DFT results

We ran r2SCAN with HSE06 band edges on the Sn_Bi defect in BiScO3 (bismuth scandium oxide) (C2/c, #15) (Δμ at the growth limit of lowest defect ΔHf) and found that its defect formation energy at mid-gap is 1.30 eV.
When HfTi2NiIr2Al3 (Amm2) is calculated with r2SCAN, the Vzz at the Ti nucleus is 3.67 ×10²¹ V/m² and the quadrupole asymmetry parameter for titanium is 0.28.
When Sr2MnZrO6 (strontium manganese zirconium oxide) (Fm-3m, #225) is calculated with r2SCAN+U, the elastic modulus c11 is 356 GPa, the elastic modulus c12 is 90.6 GPa and the elastic modulus c44 is 97.1 GPa.
When ReK2Cl5F (I4mm, #107) is calculated with r2SCAN+rVV10, the magnitude of the spin contribution to the rhenium magnetic moment in the presence of SOC is 1.31 μ_B.
When n = 2 Ruddlesden–Popper Hf2Ba3S7 ([110], [001] shear strain component = +2.4%) is calculated with PBEsol, the hole effective mass mh* harmonically averaged over directions is 0.756 mₑ, the elastic strain energy is 1.128 meV/atom and the shear stress is 0.594 GPa.
We ran HSE06 on Ca2RhO4 (calcium rhodium oxide) (Pbam, #55) and found that its theoretical min. direct gap is 1.57 eV.
We ran r2SCAN on Al3CuP2Se2 (P-4m2, #115) and found that its elastic modulus c11 is 146 GPa, its elastic modulus c12 is 36.2 GPa, its elastic modulus c13 is 62.6 GPa, its elastic modulus c33 is 113 GPa, its elastic modulus c44 is 49.6 GPa and its elastic modulus c66 is 26.3 GPa.
When the Sr-Rh-Pt-Zn compound Sr2RhPt3Zn4 (P-4m2, #115) is calculated with r2SCAN, the elastic modulus c11 is 137 GPa, the elastic modulus c12 is 59.0 GPa, the elastic modulus c13 is 93.8 GPa, the elastic modulus c33 is 137 GPa, the elastic modulus c44 is 34.9 GPa and the elastic modulus c66 is 31.6 GPa.
We ran r2SCAN on the Co-Ni-Rh compound Co3Ni4Rh2 (C2/m, #12) and found that its magnetization M is 1.21 μB/atom.
When BaAl2Se4 (barium aluminum selenide) (I422, #97) is calculated with r2SCAN+rVV10, the electron effective mass mn* (density of states) is 0.69 mₑ, the effective density of states at the conduction band edge at 300 K is 1.4e+19 cm⁻³, the spacing of the two lowest CBs is 0.43 eV, the effective mass of holes is 1.5 mₑ, the valence-band density-of-states effective mass is 4.8 mₑ and the effective density of states in the valence band at 300 K is 2.6e+20 cm⁻³.
We ran r2SCAN+rVV10 on C17H10Br2O4S (P-1, #2) and found that its distance to the convex hull is 307 meV/atom, its cohesive energy (E_coh) is 5.19 eV/atom and its mass density is 1.99 g/cm^3.
When the (112) surface of LaRhSi3 (I4mm) is calculated with r2SCAN, the surface formation energy is 1.28 J/m^2.
When the (010) surface of Be2ZnSe3 (beryllium zinc selenide) (Cc, #9) (16.9 Å thick) is calculated with BEEF-vdW, the theoretical smallest direct gap is 2.906 eV.
We ran PBEsol on WCo (Pmma) (-0.75% biaxial strain in the (001) plane) and found that its volume is 12.6 Å^3/atom.
When AgGa5Te8 (P-42m) is calculated with r2SCAN+rVV10, the electron effective mass is 0.25 mₑ.
When CaIrO3-type MgNaF3 is calculated with r2SCAN, the band gap pressure coefficient is 97.2 meV/GPa, the theoretical band gap volume deformation potential is -6.87 eV, the theoretical volume deformation potential of the minimum direct band gap is -6.87 eV and the bulk modulus is 70.6 GPa. When MgNaF3 (Cmcm) is measured, the bulk modulus is 54 GPa (powder, high-pressure XRD equation of state extrapolated to zero pressure).
We ran r2SCAN on Na3Zn2SbO6 (C2/m) and found that its distance to the convex hull is 0.0 meV/atom, its cohesive energy (E_coh) is 3.93 eV/atom, its mass density is 5.21 g/cm^3 and its ΔEf with SOC is -1.776 eV/atom.
When V2MnSe2S2 (C2/m, #12) is calculated with r2SCAN, the root mean square displacement (RMSD) of Se along the crystallographic a axis at 298 K is 0.076 Å, the RMS atomic displacement (Se, b axis, 298 K) is 0.082 Å, the u_rms of Se along c at 298 K is 0.077 Å, the root mean square displacement (RMSD) of S along the crystallographic a axis at 298 K is 0.082 Å, the RMS atomic displacement (S, b axis, 298 K) is 0.079 Å and the u_rms of S along c at 298 K is 0.077 Å.
When CsSbO3 (Fd-3m) is calculated with r2SCAN+rVV10, the shear modulus is 77 GPa and the modulus of elasticity is 193 GPa.
We ran r2SCAN on YAg5 (F-43m) and found that its Vzz at the Y nucleus is 0.00 ×10²¹ V/m².
When CaZnSb2 (calcium zinc antimonide) (Pnma, #62) is calculated with r2SCAN+rVV10, the imaginary part of the interband dielectric function at 3 eV is 28 and the imaginary part of the interband dielectric function at 5 eV is 9.0.
We ran r2SCAN on Ga2Se2S (Cc) and found that its shortest Ga–S bond length is 2.33 Å and its shortest Ga–Se bond length is 2.33 Å.
We ran r2SCAN+rVV10 on P3221 SiO2(10-10) on Pnma LaBO3(100) and found that its shortest film–substrate distance is 1.62 Å.
We ran r2SCAN on the Ca-Mg-Pd compound Ca8Mg2Pd (C2/m, #12) and found that its Vzz at the Mg nucleus is -0.50 ×10²¹ V/m², its quadrupole asymmetry parameter for magnesium is 0.44, its Mg quadrupolar coupling magnitude is 2.42 MHz, its highest-frequency Mg NQR line is 0.702 MHz, its Vzz at the Pd nucleus is -9.32 ×10²¹ V/m² and its quadrupole asymmetry parameter for palladium is 0.15.
When Ca3MgTe4 (calcium magnesium telluride) (P-43m, #215) is calculated with HSE06 (remark: doubtful: it includes the strain energy of another functional's geometry), the energy of mixing ΔE_mix (reference states: MgTe and CaTe, both in space group F-43m) is 17.13 meV/atom.
When the Vac_Ni^{0} defect (next to 5 Ge, 4 Ni and 4 Pd) in Pd3Ni5Ge4 (palladium nickel germanide) (Pm, #6) (24-atom supercell) is calculated with PBEsol, the D(E) averaged from about 0.4 eV below to about 0.4 eV above EF is 0.511 states/eV per atom.
When MnGdSbO6 (P312, #149) is calculated with r2SCAN+U, the formation energy per atom is -2.41 eV/atom.
We ran r2SCAN on the Sr-Cu-Sn compound SrCu2Sn (R-3m, #166) and found that its real part ε1 of the complex permittivity for 633 nm light is -9.0 and its imaginary part of the dielectric function at 633 nm is 14.
We ran r2SCAN on the Ca-Pd-In compound CaPdIn4 (Cmcm, #63) and found that its unscreened plasma frequency is 5.3 eV, its Fermi-surface rms of the electron group velocity is 0.90 ×10⁶ m/s, its logarithmic average phonon frequency ω_log is 9.2 meV, its ħω̄_2 is 12 meV, its λ⟨ω²⟩ is 49 meV² and its λ-weighted median phonon energy is 9.2 meV.
We ran HSEsol on CdI2-type NiTe2 and found that its volume is 21.9 Å^3/atom. Experiment gives it a volume of 22.94 Å³/atom (diffraction).
When a nearest-neighbor Al_B–B_N pair in hexagonal BN is calculated with HSE06 (remark: Al_B–B_N(+3) may not be converged), the total magnetic moment in charge state +3 is 1 μ_B.
We ran r2SCAN on RbLi3S2 (rubidium lithium sulfide) (C2/m, #12) and found that its volume is 20.7 Å^3/atom.